Compound	Space group	Functional	Estimated Stokes shift for trivalent cerium [eV]	Estimated bandwidth of each component of the Ce³⁺ emission doublet at room temperature [meV]
Y2BeAl2O7	P-421m	an estimate of Ce³⁺'s light (r2SCAN+U ΔSCF and a learned potential's force constants)	0.34	247
BaCsI3	Pnma, No. 62	an estimate of Ce³⁺'s light (r2SCAN+U ΔSCF and a learned potential's force constants)	0.11	128
Ca3(BO3)2 (tricalcium diborate)	R-3c, No. 167	an estimate of Ce³⁺'s light (PBEsol ΔSCF and a learned potential's force constants)	0.24	198